hexagonal Mg3Cu4Ge2 (No. 189)
functional: r2SCAN
reflectivity (450 nm): 52 %
reflectivity (550 nm): 67 %
reflectivity (633 nm): 65 %
reflectivity (650 nm): 65 %

orthorhombic CsAs2Se3 (No. 62), P incorporated on the Se sublattice (P_Se), 8d (0.14, 0.01, 0.85), at the defect's most favourable chemical potentials
functional: r2SCAN+rVV10 with HSE06 band edges
formation energy (EF = Eg/2): 1.15 eV

LaSeS (P21/c), temperature: 300
functional: Boltzmann equation in PET-MAD, on a structure that the potential relaxed and DFT didn't
mean lattice thermal conductivity κL at 300 K (BTE, machine learning potential): 2.32 W m⁻¹ K⁻¹
BTE-calculated κ_latt in the direction of easiest heat flow at 300 K (ML interatomic potential): 2.50 W m⁻¹ K⁻¹
lowest principal lattice thermal conductivity (LTC) at 300 K from a phonon BTE calculation with a machine learning potential (MLP): 2.18 W m⁻¹ K⁻¹
highest-to-lowest directional ratio of lattice thermal conductivity κl at 300 K obtained by solving the BTE with a machine learning potential (MLP): 1.15
directionally averaged lattice thermal conductivity κL of the isotopically pure crystal at 300 K from the phonon BTE with an ML potential: 2.34 W m⁻¹ K⁻¹
average phonon broadening relative to mode frequency at 300 K from the BTE with a machine-learning force field: 1.78 %

orthorhombic Cu2ZnGeS4
functional: r2SCAN
constant-volume specific heat capacity at 298 K: 0.457 kJ/(kg K)

TaIr4Al3 (P4/mmm)
functional: r2SCAN
bulk resistivity times mean free path along the axis where the product is largest: 18.4 ×10⁻¹⁶ Ω m²

Rb2Ce2MgSe6 (C2/m)
functional: r2SCAN+rVV10
VB1–VB2 splitting: 0.00 eV

Cu as an interstitial at the interface of In0.25Ga0.75As on GaAs(001), 1.56×10¹⁴ per cm²
functional: HSE06
segregation energy from bulk GaAs: -0.13 eV
segregation energy from bulk In0.25Ga0.75As: 0.11 eV
E(dopant in In0.25Ga0.75As) − E(dopant in GaAs): -0.24 eV

orthorhombic MnPt4Zn5 (No. 51)
functional: r2SCAN
density of electronic states at εF: 0.33 per eV per atom

hexagonal LuNiP (No. 194)
functional: r2SCAN
mean interband ε″ (800–2500 nm): 16

Li4RhH4 (I4/m)
functional: r2SCAN
number of 4d electrons per rhodium atom in filled states: 8.7
Rh 4d-band center vs. EF (occupied states): -3.14 eV
number of 1s electrons per hydrogen atom in filled states: 1.4
H 1s-band center vs. EF (occupied states): -6.00 eV

orthorhombic Mn3Zn5 (No. 65)
functional: r2SCAN
first-neighbor distance r(Mn–Zn): 2.65 angstrom
nearest-neighbour spacing d(Zn–Zn): 2.69 angstrom

monoclinic Hg3Se2Br2 (No. 12)
functional: BEEF-vdW
cell volume per atom: 33 A^3/atom
experimental value: volume = 28.79 Å³/atom (diffraction)

rhombohedral SrLaAsTe (No. 160)
functional: r2SCAN+SOC
remark: The undoped crystal's own electrons and holes change the coefficient by 10 μV/K or more up to 10¹⁸ per cm³ at 900 K, and the second set's often at heavier doping and lower temperature too. Those values hang on the gap, and on giving electrons and holes the same relaxation time. r2SCAN usually makes a gap too narrow. HSE06 gives these bands a gap of 1.12 eV
Seebeck coefficient at zero doping and 600 K with 1/τ(E) ∝ DOS(E): 64 μV K⁻¹
Seebeck coefficient at zero doping and 900 K with 1/τ(E) ∝ DOS(E): -82 μV K⁻¹

tetragonal ordered LaCu2Sn0.5Ge1.5 (No. 115)
functional: r2SCAN
elastic stiffness constant C11: 149 GPa
elastic stiffness constant C12: 62.4 GPa
elastic stiffness constant C13: 75.1 GPa
elastic stiffness constant C33: 143 GPa
elastic stiffness constant C44: 50.2 GPa
elastic stiffness constant C66: 50.8 GPa

Cu2HgO4 (I41/a), N on O's site, in equilibrium with the phases into which the crystal would decompose
functional: r2SCAN with HSE06 band edges
formation energy (EF = Eg/2): 4.52 eV

Sr2SnBiO6 (Fm-3m)
functional: OFR2
cell volume per atom: 15 A^3/atom

Al0.9375Ga0.0625P–GaAs0.125P0.875 heterointerface, (001) orientation, at the in-plane lattice constant of GaAs
functional: HSE06+SOC
ΔEc (GaAs0.125P0.875 relative to Al0.9375Ga0.0625P): 0.370 eV
ΔEv (Al0.9375Ga0.0625P relative to GaAs0.125P0.875): -0.626 eV
calculated bandgap of Al0.9375Ga0.0625P: 1.870 eV
calculated bandgap of GaAs0.125P0.875: 1.615 eV

antiperovskite K3AuO
functional: HSE06
calculated band gap: 1.4 eV

rhombohedral Ba4Nb2TeO12 (No. 160)
functional: r2SCAN
vibrational contribution to the free energy at 50 K: 58 meV atom⁻¹
vibrational contribution to the free energy at 100 K: 56 meV atom⁻¹
vibrational contribution to the free energy at 200 K: 44 meV atom⁻¹
vibrational contribution to the free energy at 298 K: 24 meV atom⁻¹
vibrational contribution to the free energy at 600 K: -76 meV atom⁻¹
vibrational contribution to the free energy at 1000 K: -264 meV atom⁻¹

Fe3Ni3Zn2C2 (Fmmm)
functional: WC
density of electronic states g(E) within roughly 0.4 eV on either side of the Fermi level: 0.819 states/eV per atom
degree of spin polarisation around EF: -20.38 %
maximum site-projected spin moment: 1.846 μB

In2TiO5 (Pnma), Cl on O's site, site 4c at 0.37 0.25 0.15
functional: HSE06
(+/0) thermodynamic transition level above the valence band edge: 3.69 eV
(+/0) thermodynamic transition level below the conduction band edge: 0.00 eV

orthorhombic HfIrPtNi (No. 47)
functional: rMS-RPBEl
magnetic moment per atom: 0.1 μ_B/atom

trigonal Ni2Ga2Si (No. 164)
functional: r2SCAN
number of 3d electrons per nickel atom in filled states: 8.9
Ni 3d-band center vs. EF (occupied states): -2.96 eV
number of 4s electrons per gallium atom in filled states: 1.0
Ga 4s-band center vs. EF (occupied states): -7.89 eV
number of 4p electrons per gallium atom in filled states: 2.3
Ga 4p-band center vs. EF (occupied states): -4.89 eV

triclinic Ti2FePtNi4Pd4 (No. 1)
functional: r2SCAN
remark: doubtful: it includes the strain energy of another functional's geometry
formation energy: -0.4 eV per atom